Simulation summary

CrAs (chromium arsenide) in No. 194
functional: DFT (r2SCAN)
PDOS(E_F) of chromium 3d orbitals per eV per atom of Cr: 0.46
PDOS(E_F) of arsenic 4s orbitals per eV per atom of As: 0.014
PDOS(E_F) of arsenic 4p orbitals per eV per atom of As: 0.13

Ca2O2Cl3 in C2/m, -3% uniaxial strain along [100]
functional: DFT-PBEsol
min. optical phonon freq. at Γ (imag. as negative): 91.46 cm-1

beta-lead dioxide
functional: DFT (r2SCAN)
shear elastic modulus: 49 GPa

TiNiZnIn in No. 216
functional: DFT (r2SCAN)
computed energy gap: 0.0 eV

NaLiMn(CO3)(PO4) in No. 4
functional: r2SCAN+U
effective DOS N_v (T = 300 K): 5.9e+20 per cm³
splitting between the top valence band and the next same-spin band: 0.00 eV
splitting between the highest spin-up and highest spin-down valence states: 0.79 eV

Pb2Cu2Cl7 in C2/m
functional: r2SCAN+U+rVV10
convex hull distance ΔE_hull: 97 meV atom⁻¹
density: 4.36 g/cm^3
SOC-corrected formation energy: -0.941 eV/atom

Sc3MgIr2 in No. 123
functional: DFT (r2SCAN)
bulk modulus B_0: 84 GPa

BaLu2O4 in No. 227
functional: DFT (r2SCAN)
m_e* (DOS): 0.41 m₀
effective density of states in the conduction band at 300 K: 6.7e+18 per cm³
energy separation between the two lowest conduction bands: 0.94 eV
m_h: 1.6 m₀
valence-band density-of-states effective mass: 5.7 m₀
effective DOS N_v (T = 300 K): 3.4e+20 per cm³

Cu2AlS3 in No. 44, (011)-oriented surface, S termination above Cu, S and Al
functional: DFT (r2SCAN)
vacuum work function: 5.4 eV

orthorhombic antiperovskite Sr3SiO, lithium replacing strontium, 8d site (0.22, 0.03, 0.72)
functional: hybrid DFT (HSE06)
(0/-) acceptor level above the valence band: 0.00 eV
(0/-) acceptor level below the conduction band: 0.70 eV

RhNiAl2 in No. 65
functional: optPBE-vdW
min. optical phonon freq. at Γ (imag. as negative): 115.0 cm-1

Au4InSnBi2 in No. 74
functional: DFT (r2SCAN)
zz component of the In electric-field-gradient tensor in its principal axis system: -2.83 ×10²¹ V/m²
EFG asymmetry (In): 0.50
absolute value of the nuclear quadrupole coupling constant of indium: 52.7 MHz
highest nuclear quadrupole resonance frequency of indium: 8.61 MHz
zz component of the Sn electric-field-gradient tensor in its principal axis system: -5.27 ×10²¹ V/m²
EFG asymmetry (Sn): 0.05

Zn2Ru2O5 in C2/m
functional: DFT (r2SCAN)
atomic volume: 11 Å³/atom

NiMnTe4 in P2/m
functional: r2SCAN+rVV10
elastic modulus c11: 46.1 GPa
elastic modulus c12: 26.9 GPa
elastic modulus c13: 32.5 GPa
elastic modulus c22: 105 GPa
elastic modulus c23: 31.8 GPa
elastic modulus c33: 98.4 GPa

Cd3BeO4 in Pmn21, holes
functional: HSE06 + spin-orbit coupling
S (900 K, doping 1e+18 cm⁻³): 806 μV/K
S (900 K, doping 1e+19 cm⁻³): 608 μV/K
S (900 K, doping 1e+20 cm⁻³): 411 μV/K
S (900 K, doping 1e+21 cm⁻³): 227 μV/K

Zr3Ni7As4 in No. 12
functional: hybrid DFT (HSE06)
computed energy gap: 0.0 eV

Sr8AsP3I4 in No. 166
functional: r2SCAN+rVV10
4s orbital population per As atom (occupied states): 1.8
mean energy of the filled arsenic 4s states measured from the valence band edge: -8.62 eV
4p orbital population per As atom (occupied states): 5.0
mean energy of the filled arsenic 4p states measured from the valence band edge: -0.48 eV
3p orbital population per P atom (occupied states): 5.0
mean energy of the filled phosphorus 3p states measured from the valence band edge: -0.56 eV

Ag3BiS3 in No. 161
functional: r2SCAN + spin-orbit coupling
remark: The undoped crystal's own electrons and holes change the coefficient by 10 μV/K or more up to 10¹⁸ per cm³ at 900 K, and the second set's often at heavier doping and lower temperature too. Those values hang on the gap, and on giving electrons and holes the same relaxation time. r2SCAN usually makes a gap too narrow. HSE06 gives these bands a gap of 1.28 eV
thermopower S (undoped, T = 600 K): 133 μV/K
thermopower S (undoped, T = 900 K): 138 μV/K

Ni3GeSi2, (001) surface slab, ~8 Å thick ({101} of the parent tetragonal lattice)
functional: optB88-vdW
DOS near E_F (about ±0.2 eV): 0.514 states/eV per atom

lead(111)/calcium fluoride (111) interface
functional: r2SCAN+rVV10 with HSE06 band edges
n-type SBH: 3.66 eV

YPd9Ag2 in No. 123
functional: DFT (r2SCAN)
PDOS(E_F) of yttrium 4d orbitals per eV per atom of Y: 0.19
PDOS(E_F) of palladium 4d orbitals per eV per atom of Pd: 1.01
PDOS(E_F) of silver 4d orbitals per eV per atom of Ag: 0.062

γ-cesium lead triiodide, ε_biax = +1% in the (001) plane
functional: hybrid DFT (HSE06)
a-axis lattice constant: 10.91 angstrom
lattice parameter b: 4.910 angstrom
unit-cell edge length c: 17.95 angstrom
density: 4.983 g/cm^3
avg. NN distance r_NN: 3.347 angstrom
minimum distance from Cs to its nearest neighbors: 3.983 angstrom
measured: CsPbI3 (Pnma): a = 8.864, b = 12.484, c = 8.578 Å (295 K, diffraction, on the paper's own axes)

Cu3Au2Sn in No. 12, (010) biaxial strain, ε_∥ = -3%, ε_⊥ = 0
functional: DFT (r2SCAN)
avg. NN distance r_NN: 2.583 angstrom
minimum distance from Au to its nearest neighbors: 2.583 angstrom
longest center-to-vertex distance in the Au coordination polyhedron: 3.035 angstrom

La2Pt6SnB in No. 166
functional: DFT (r2SCAN)
bare Drude plasma energy: 3.23 eV
lowest principal unscreened plasma frequency: 3.04 eV
lowest volume plasmon energy E_p: 11.48 eV
Q_LSP (−ε′/ε″) at 633 nm: 0.04
fraction of incident sunlight absorbed by an opaque specimen: 44 %
light transmittance τ_v of a 10 nm layer: 25 %